DFT results

formula & space group & case & method & result & expt. \\
\hline
GaRhNb & #187 & - & r2SCAN & Vzz(Nb) -6.88 ×10²¹ V/m²; niobium electric field gradient (EFG) asymmetry parameter 0.00; magnitude of CQ(Nb) 53.2 MHz; max. NQR freq. (Nb) 8.87 MHz; Vzz(Rh) 3.67 ×10²¹ V/m²; rhodium electric field gradient (EFG) asymmetry parameter 0.00 & - \\
C₃₂H₃₀N₄O₄ & #2 & - & r²SCAN+rVV10 & first-neighbor distance r(H–O) 0.98 Å; first-neighbor distance r(C–H) 1.08 Å; first-neighbor distance r(C–N) 1.33 Å; dNN(C–C) 1.38 Å; first-neighbor distance r(C–O) 1.42 Å & - \\
GaCuSc₂ & #225 & - & r2SCAN & DOS(EF) 0.53 per eV per atom & - \\
RuPb2 & P4/mmm & - & PBEsol & bulk modulus B0 71 GPa & - \\
(100) Ga₄CdO₇ surface & #15 & - & r2SCAN & γ_surf 1.15 J m⁻² & - \\
AuRbCsBr & #160 & - & HSE06 & calculated band gap 3.39 eV & - \\
germanium carbide (GeC) & #10 & - & HSE06+D3(BJ) & calculated band gap 0.39 eV & - \\
Im-3m Nb(110) on R-3c LaAlO3(10-14) & - & - & r²SCAN+rVV10 & shortest distance across the interface 2.17 Å; interface dipole potential 1.42 eV & - \\
GeSbTe3 & R-3 & at 300 K & r²SCAN+rVV10 & intragrain lattice thermal conductivity along a for a grain size of 100 nm 1.6 W/mK; lattice thermal conductivity along the b axis within a single 100 nm grain 1.6 W/mK; lattice thermal conductivity along the c axis within a single 100 nm grain 0.45 W/mK & - \\
MnSiTe3 & R-3 & - & r²SCAN+rVV10 & unsigned on-site spin magnetic moment (Mn, w/ SOC) 4.16 Bohr magnetons; net spin magnetic moment including spin–orbit interaction 4.02 μB per formula unit & - \\
In₃BiTe₆ & #11 & - & r²SCAN+rVV10 & hull distance 69 meV/atom; crystal binding energy relative to isolated atoms 2.86 eV per atom; volumetric mass density 6.66 g/cm³; E_form (SOC) -0.296 eV per atom & - \\
ScInPbBr6 & P312 & - & LDA & Debye temperature ΘD from the average sound velocity 110.5 K & - \\
Np₂PdRbS₄ & #63 & - & r2SCAN & Vzz(Rb) -2.00 ×10²¹ V/m²; rubidium electric field gradient (EFG) asymmetry parameter 0.33; magnitude of CQ(Rb) 6.47 MHz; max. NQR freq. (Rb) 3.29 MHz & - \\
C₄H₄O₂ & #4 & - & rVV10 & V/N 9.9 Å³/atom & volume = 10.67 Å³/atom (226 K, diffraction) \\
(010) Cr₂Cu₅O₁₀ surface & #2 & terminated by O (out of CuO), with O (out of CrO), Cr (out of CrO), O, Cu (out of CuO) and O beneath & r2SCAN & work function Φ 6.37 eV & - \\
SnIrTe₄ & #2 & - & HSE06 & D(E) averaged from about 0.4 eV below to about 0.4 eV above EF 0.353 states/eV per atom & - \\
Au₂Rb₆CsO & #1 & - & r2SCAN & ρλ product along the least favorable axis 86.7 ×10⁻¹⁶ Ω m² & - \\
bixbyite indium oxide & #206 & - & r²SCANh & ε_inf 4.06; lowest optical phonon frequency at Γ 100 cm-1; highest phonon frequency at Γ with the non-analytical term correction 633 cm-1 & electronic permittivity = 3.95 \\
BiScSe3 & P21/m & - & HSE06+SOC & Seebeck coefficient α (undoped, direction of maximum σ, T = 600 K) 108 μV K⁻¹; Seebeck coefficient α (undoped, direction of maximum σ, T = 900 K) 58 μV K⁻¹; undoped Seebeck coefficient along the second-best conducting direction at 600 K -245 μV K⁻¹; undoped Seebeck coefficient along the second-best conducting direction at 900 K -134 μV K⁻¹; S (undoped, third-best conducting axis, 600 K) 318 μV K⁻¹; S (undoped, third-best conducting axis, 900 K) 311 μV K⁻¹ & - \\
Ta₃La₂Si₄ & #14 & - & r2SCAN & plasma frequency 2.25 eV; r.m.s. Fermi speed 2.68 ×10⁵ m/s; resistivity–mean free path product (ρλ) 28.3 ×10⁻¹⁶ Ω m²; ħω_p,min 1.87 eV; maximum plasma frequency 2.46 eV; product of resistivity and electron mean free path along the most favourable axis 23.9 ×10⁻¹⁶ Ω m² & - \\
SrMg2PtSi & I4mm & - & PBEsol & D(E) averaged from about 0.4 eV below to about 0.4 eV above EF 0.447 states/eV per atom & - \\
Al₃Ir & #136 & - & r2SCAN & color coordinate L* 77; color coordinate a* 1; b* value -2; CIELAB chroma 2 & - \\
CrMo₂Si₆ & #21 & - & r2SCAN & hull distance 49 meV/atom; crystal binding energy relative to isolated atoms 5.11 eV per atom; volumetric mass density 5.95 g/cm³ & - \\
Tl₂Cu₂STe₃ & #5 & - & PBEsol & D(E) averaged from about 0.2 eV below to about 0.2 eV above EF 0.127 states/eV per atom & - \\
Cu₂Si & #225 & - & r2SCAN & net magnetization 0.00 μ_B/atom & - \\
Ba₃BrCl₅ & #38 & - & TASK & electron effective mass 0.70 m0 & - \\
RbNiMnS3 & P21/m & - & r2SCAN & Vzz(Rb) -5.29 ×10²¹ V/m²; rubidium electric field gradient (EFG) asymmetry parameter 0.84; magnitude of CQ(Rb) 17.1 MHz; max. NQR freq. (Rb) 9.48 MHz; Vzz(Mn) -1.14 ×10²¹ V/m²; manganese electric field gradient (EFG) asymmetry parameter 0.27 & - \\
C₁₂H₁₄CuN₄O₅ & #5 & - & r²SCAN+rVV10 & hull distance 169 meV/atom; crystal binding energy relative to isolated atoms 4.89 eV per atom; volumetric mass density 1.81 g/cm³ & - \\
(001) GaKSe₂ surface & #15 & 10.7 Å film & optB88-vdW & surface ionisation energy 5.24 eV & - \\
Ba(OH)2·H2O & Pmc21 & - & r²SCAN+rVV10 and r²SCAN & maximum longitudinal piezoelectric stress coefficient 0.25 C/m²; largest longitudinal piezoelectric charge coefficient 11.2 pC/N; largest shear component of the piezoelectric strain tensor 15.1 pC/N; magnitude of the hydrostatic piezoelectric strain constant 3.8 pC/N; maximum longitudinal piezoelectric voltage coefficient 176 mV m/N; maximum thickness-mode electromechanical coupling coefficient k_t² 2.3 % & - \\
(010) MoZrSc₂O₈ surface & #65 & terminated by 2 O, with Sc₂ZrMoO₄ beneath, from the bulk band edges & r2SCAN & conduction band minimum below the vacuum level 5.20 eV & - \\
ZrSi₃C₄ & #160 & - & HSE06 & calculated lowest direct band-gap energy E_dir 1.721 eV & - \\